Computed values

HSEsol gives Sc2Ge2S7 (#12) a theoretical direct band gap of 1.914 eV.

In experiments on Ga3P2Sb (alloy, F-43m), the band gap is 1.7 eV (film, spectroscopic ellipsometry). hybrid DFT (HSE06) predicts that Ga3P2Sb (#119) (+2.4% equibiaxial strain in (001)) has a theoretical direct band gap of 1.139 eV.